First-principles data

At the r2SCAN+rVV10 level, Cl3KV (space group P63/mmc) shows a mass density of 2.72 g/cc and a cohesive energy of the solid of 3.96 eV per atom.
Measurements on SeZn (F-43m) find a hole mass of 0.6 m_e (density-of-states). At the PBE level, sphalerite SeZn shows a harmonic mean of the directional hole effective masses of 0.219 m0.
According to r2SCAN, Cu5NaS8V2 (space group I-4m2) has an enthalpy of formation of -0.76 eV per atom.
At the a learned potential, quasi-harmonic to first order, on a structure that the potential relaxed and DFT didn't level, GeIrMg (space group Pnma) shows an orientationally averaged coefficient of linear thermal expansion α at room temperature from a machine-learned interatomic potential of 10.9 10⁻⁶/K, a MLIP-predicted mode-averaged Gruneisen parameter at room temperature of 1.86, a thermal pressure coefficient αK_T at room temperature (MLIP) of 4.43 MPa/K, a linear thermal expansion coefficient along the a axis at room temperature from a machine-learning potential of 18.4 10⁻⁶/K, a linear thermal expansion coefficient along the b axis at room temperature from a machine-learned potential of 12.7 10⁻⁶/K and a linear thermal expansion coefficient αc at room temperature calculated with a machine learning interatomic potential of 1.5 10⁻⁶/K.
At the rSCAN level, CSi9 (space group Cm) (-3.6% uniaxial strain along [001], other dimensions held) shows a theoretical electronic band gap of 0.00 eV.
At the r2SCAN+rVV10 level, Tl2SnF6 (space group P-3m1) shows an ω_max(Γ) without LO-TO splitting of 558 cm⁻¹, a phonon frequency ω of the strongest Raman-active mode with 120 < ω < 400 cm⁻¹ of 214 cm⁻¹, a Raman efficiency of the most intense line between 120 and 400 cm⁻¹ of 24.6 10⁻⁹ per cm and steradian, a differential Raman cross-section per unit volume summed over all non-LO lines between 120 and 400 cm⁻¹ of 27.0 10⁻⁹ per cm and steradian and a Raman area ratio A_peak/A_total (strongest peak within 120–400 cm⁻¹ over full spectrum) of 12 %.
According to r2SCAN+rVV10, BaCeKO6Ta (space group F-43m) has a mass density of 6.55 g/cc, an energy relative to the most stable decomposition products of 17 meV per atom and a cohesive energy of the solid of 6.54 eV per atom.
According to PET-OMAD-S (machine-learned potential), hexagonal Cl3La (space group P63/m) has a lowest zone-center optical phonon frequency (negative if imaginary) of 62.51 cm⁻¹.
According to LDA, a (110)-oriented D03 Fe3Ga surface (slab thickness = 8.0 Å) has a magnetic moment of 1.60 μB/atom.
Experimentally, CaCl2 (Pnnm) has a band gap of 10.5 eV (single crystal, XPS and quantum yield). At the r2SCANh level, CaCl2 (space group Fm-3m) shows a theoretical electronic band gap of 6.16 eV.
According to r2SCAN, BeS2Zn (space group P-4m2) (+1% [100] uniaxial strain, lateral dimensions fixed) has a theoretical electronic band gap of 3.52 eV.
At the r2SCAN+rVV10 level, Ca2ISb (space group R-3m) shows an average volume per atom of 34.2 Å³ per atom.
According to r2SCAN+U, perovskite MnVO3 (space group Pnma) has an enthalpy of formation of -2.29 eV per atom.
At the r2SCAN level, CoCsF4 (space group P4/mmm) shows a largest atomic magnetic moment of 3.01 Bohr magnetons, a saturation magnetization of 0.00 T and a FM stabilisation energy against the most favourable competing order of -163 meV per magnetic atom.
At the PBE level, CuLaPb (space group P63/mmc) shows a mass density of 8.672 g/cc, a mean nearest-neighbor separation of 2.941 Å, a unit-cell parameter a of 4.697 Å, a length of lattice vector c of 8.212 Å and a mean La-site bond distance (CN = 12) of 3.401 Å.
At the a calculation of effective masses (r2SCAN on HSE06's structure, without spin-orbit coupling) level, Cs2Bi2Al2O7 (space group P-3m1) (remark: or more) shows a highest hole effective mass in any crystal direction of 50 m0.
According to r2SCAN, B2LaPd3 (space group P6/mmm) (remark: the magnetic order is undecided) has a largest atomic magnetic moment of 0.18 Bohr magnetons, a saturation magnetization of 0.04 T, a modulus of the electron spin polarization P(EF) of 0.0 % and a FM stabilisation energy against the most favourable competing order of 0.0 meV per magnetic atom.
At the r2SCAN level, Sc2Mn4SiP2 (space group Amm2) shows an enthalpy of formation of -0.80 eV per atom.
According to r2SCAN, Sr2MnGe2 (space group Cmcm) has a largest atomic magnetic moment of 4.04 Bohr magnetons, a saturation magnetization of 0.00 T, a modulus of the electron spin polarization P(EF) of 0.0 % and a FM stabilisation energy against the most favourable competing order of -258 meV per magnetic atom.
Measurements on unstrained C (diamond, Fd-3m) find a band gap of 5.5 eV (300 K). According to PBE0, diamond (C) ((001) biaxial strain, ε = +1.6%) has a theoretical electronic band gap of 5.49 eV.
At the r2SCAN level, HfRuSi (space group Ima2) shows a mass density of 11.00 g/cc, an energy relative to the most stable decomposition products of -105 meV per atom, a cohesive energy of the solid of 6.77 eV per atom and a DOS(EF) of 0.32 per eV per atom.
In experiments on CTa (Fm-3m), the formation enthalpy is -144.1 kJ/mol, or -0.7467 eV/atom (compiled thermochemical value). According to r2SCAN, cubic CTa has an enthalpy of formation of -0.74 eV per atom.
According to a study of an altermagnet's splitting in HSE06 (with r2SCAN's k-mesh correction), CoGeS3 (space group P42/mcm) has a HSE06 mean altermagnetic band splitting of 0.104 eV.
At the r2SCAN level, NbPt4RuSi (space group P4/mmm) shows an enthalpy of formation of -0.70 eV per atom.
According to HSE06, antifluorite K2S has a theoretical electronic band gap of 3.34 eV.
At the r2SCAN level, Co8MnTa3 (space group P-4m2) shows a largest atomic magnetic moment of 3.60 Bohr magnetons, a saturation magnetization of 1.15 T, a modulus of the electron spin polarization P(EF) of 11 % and a FM stabilisation energy against the most favourable competing order of 34 meV per magnetic atom.
According to PBEsol on HSE06 bands + SOC, cristobalite-type BPO4 (space group I-4) (at 16 GPa) (remark: doubtful) has a c-axis electron mobility at room temperature of 160.4 cm² V⁻¹ s⁻¹.
According to PET-OMAD, Reuss's bound at 300 K (on a structure that the potential relaxed and DFT didn't), Rb4BeP2 (space group R-3m) has a Reuss-averaged bulk modulus BR at room temperature (ML potential) of 14 GPa.
At the r2SCAN level, CuWAl6 (space group P4/mmm) (remark: without LO-TO splitting) shows a highest phonon wavenumber at q = 0 (without LO–TO splitting) of 371 cm⁻¹.
According to r2SCAN+rVV10, RbYHgS3 (space group P21/m) has a static dielectric constant of 8.8.
According to LDA, rock-salt SrTe (space group Fm-3m) (at 2 GPa) has an average volume per atom of 33.4 Å³ per atom.
At the rVV10 level, a 2D form of CdCl4Ni (space group C2/m) (2 monolayers) shows a cleaving energy of 0.29 J/m^2.